Calculated properties

Compound, Space group, Case, Functional, Remark, Result, measured
HgCdSe2, R3m, -, r²SCAN+rVV10, -, vibrational free energy at 50 K 18 meV atom⁻¹; vibrational free energy at 100 K 9 meV atom⁻¹; vibrational free energy at 200 K -24 meV atom⁻¹; vibrational free energy at 298 K -67 meV atom⁻¹; vibrational free energy at 600 K -246 meV atom⁻¹; vibrational free energy at 1000 K -542 meV atom⁻¹, -
Sr6SeS5, C2/m, "Sr vacancy, site 8j at 0.25 0.33 0.75, in the growth that favours it most", r²SCAN+rVV10 with HSE06 band edges, -, formation energy for E_F in the middle of the band gap 1.44 eV, -
potassium cobalt hydride (KCoH3), #194, -, r2SCAN, -, D_calc 2.72 g/cc, -
Mg2Zn3Te5, I-4m2, "+1.5% uniaxial strain along [110], other dimensions held", r2SCAN, -, computed minimum direct band gap 1.972 eV, -
calcium aluminum selenide (Ca2Al2Se5), #164, 300 K, r²SCAN+rVV10, -, phonon thermal conductivity along the a axis 11 W/(m·K); b-axis lattice thermal conductivity 11 W/(m·K); LTC along the c-axis 1.2 W/(m·K), -
palladium gallium arsenide (Pd8GaAs2), #71, -, r2SCAN, -, occupation n_4s per As atom 1.6; band center ε_4s − E_F of occupied As states -12.11 eV; occupation n_4p per As atom 3.4; band center ε_4p − E_F of occupied As states -4.97 eV, -
Ca2(Se2O5)(SeO3), P-1, interstitial Ca, r²SCAN with HSE06 band edges, further charges may be stable, ZPL (h⁺ capture at q = 0) 2.74 eV; E_rel (h⁺ capture at q = 0) 1.31 eV; mean phonon energy ħω for hole capture at q = 0 47 meV; classical nonradiative hole-trapping barrier (defect charge 0 before capture) 0.39 eV; emission peak energy for radiative hole capture in charge state 0 1.43 eV; PL band width W(300 K) for hole capture by the 0 state 0.69 eV, -
lithium barium antimonide (LiBaSb), #194, mobile electrons, HSE06+SOC, -, Seebeck coefficient S at T = 600 K and doping concentration 1e+18 cm⁻³ -598 μV K⁻¹; Seebeck coefficient S at T = 600 K and doping concentration 1e+19 cm⁻³ -400 μV K⁻¹; Seebeck coefficient S at T = 600 K and doping concentration 1e+20 cm⁻³ -213 μV K⁻¹; Seebeck coefficient S at T = 600 K and doping concentration 1e+21 cm⁻³ -80 μV K⁻¹, -
Ti3Ni4Bi4, I-42m, -, r2SCAN, -, one-dimensional rms displacement of Ti atoms at 0 K 0.042 angstrom; one-dimensional rms displacement of Ni atoms at 0 K 0.041 angstrom; one-dimensional rms displacement of Bi atoms at 0 K 0.030 angstrom, -
SnGe2As3, #12, -, r²SCAN+rVV10 shifted to the HSE06 gap, -, computed offset of the absorption onset above the band gap 0.42 eV; lowest photon energy with direct absorption coefficient α_dir ≥ 10 μm⁻¹ 1.91 eV; absorption coefficient at 589 nm from direct transitions 16 per μm; theoretical maximum power conversion efficiency of a 0.5 μm thick solar cell from direct absorption 13.2 %, -
ZrSn2O6, P42/mnm, -, "r²SCAN, at 300 K with vibrations", -, vibrationally corrected r²SCAN volume at 300 K 12.47 Å3/atom, -
PdSO3 (palladium sulfite), #12, -, r²SCAN+rVV10, -, m_e* at 14° from a 0.78 m_0; b-axis electron effective mass 0.99 m_0; m_e* (14° from c*) 8.2 m_0, -
C24H34Cl4N2O4Ti, #2, -, r²SCAN+rVV10, -, conduction-band effective mass at 4° to the b direction 2.4 m_0; effective electron mass at 26° to the a* axis 13 m_0, -
Sc8As4S3, #12, -, r2SCAN, -, occupation n_3p per S atom 4.8; band center ε_3p − E_F of occupied S states -5.26 eV, -
"melt-quenched amorphous Si–N–O (36.4 at.% Si, 18.2 at.% N and 45.5 at.% O)", -, "hafnium incorporated on the silicon site, avg. over sites", HSE06, this method missed its lab check in oxides; a learned potential made the glass; HSE06 spreads holes too much in silica; only 1 of 6 sites gave a value, "vertical transition level (+1 → 0) relative to the valence band maximum 1.04 eV; vertical transition level (+1 → 0), depth below the conduction band minimum 4.29 eV", -
rhodium tin telluride (RhSnTe), #14, -, r2SCAN, -, hole effective mass at 12 degrees from the direction perpendicular to the bc plane 0.17 m_0; hole effective mass perpendicular to that direction 0.48 m_0, -
indium monotelluride (110) (Fm-3m)/calcium pyroniobate (110) (Fd-3m) stack, -, -, r²SCAN+rVV10, this method failed a lab check: work of separation, interfacial work of separation 0.55 J/m2, -
CuTi16S32, R3m, -, r2SCAN, -, first-neighbor distance r(Cu–S) 2.23 angstrom; first-neighbor distance r(Ti–S) 2.37 angstrom, -
Co-Al compound CoAl5, #123, -, EAM (force field), without LO-TO splitting, highest optical phonon frequency at Γ 297 cm^-1, -
silver gold telluride (AgAuTe4), #13, -, LDA, -, bulk modulus K 41 GPa, "bulk modulus = 41.1 GPa (low-pressure monoclinic P2/c, single crystal, 300 K, high-pressure XRD)"
copper cobalt tin sulfide (CuCoSnS4), #74, -, r2SCAN, -, bulk modulus K 96 GPa, -
rubidium sodium uranium chloride (RbNaUCl6), #163, -, r²SCAN+U, -, mean atomic volume 34.5 Å3/atom, -
cesium magnesium indium chloride (CsMgInCl6), #149, -, r²SCAN+rVV10, -, EFG V_zz (Cs) -7.60 ×10²¹ V/m²; asymmetry parameter of the electric field gradient at Cs 0.00; Cs quadrupolar coupling constant C_Q (absolute value) 0.630 MHz; Cs NQR frequency ν_NQR (highest line) 0.135 MHz; EFG V_zz (Mg) 0.011 ×10²¹ V/m²; asymmetry parameter of the electric field gradient at Mg 0.00, -
yttrium ruthenium copper carbide (YRu2Cu2C), #123, cell parameters taken from YRu2Zn2C, r2SCAN, -, DOS within ~0.2 eV of E_F 0.767 states/eV per atom; intraband plasma frequency ω_p (isotropic average) 3.408 eV; free-carrier plasma energy in the ab plane 3.300 eV; c-axis unscreened plasma energy 3.616 eV; direction-averaged ρλ 13.32 10⁻¹⁶ Ω m²; ρλ perpendicular to the c-axis 13.51 10⁻¹⁶ Ω m², -
LaB6 (lanthanum hexaboride), #221, -, "r²SCAN, Reuss's bound at 300 K", -, bulk modulus K 173 GPa, bulk modulus = 164 GPa (CaB6 type)
BeGeAsP, #9, 600 K, r2SCAN, -, 100 × F_cubic/F_harmonic at classical thermal displacements 20; percent 4-phonon contribution to τ⁻¹ of heat-carrying phonons 11; coherence contribution to lattice thermal conductivity in percent 0.00, -
TaWCN, P-6m2, "(11-20) surface, 5.8 Å film", PBEsol, -, computed band gap E_g 0.00 eV, -
lanthanum rhodium boride (La3Rh7B2), #139, -, r2SCAN, -, magnetic moment per atom 0.03 μ_B/atom, -
Ta-Mo-Pd compound Ta6MoPd, #139, -, r2SCAN, -, mean Ta Bader volume 16.8 Å^3; mean Mo Bader volume 18.4 Å^3; mean Pd Bader volume 18.8 Å^3, -
Fe-Co compound Fe4Co, #69, -, r2SCAN, -, mean Fe Bader volume 11.5 Å^3; mean Co Bader volume 11.6 Å^3, -
Sr2MnTiO5, Ima2, -, r²SCAN+U, -, average Bader charge of Sr 1.59 e; average Bader charge of Mn 1.40 e; average Bader charge of Ti 2.35 e; average Bader charge of O -1.39 e, -
lanthanum aluminate (110) (Pm-3m)/xenon(110) (Fm-3m) stack, -, -, r²SCAN+rVV10, -, interfacial work of separation 0.16 J/m2; minimum interfacial distance 3.45 angstrom; interfacial dipole 0.40 eV, -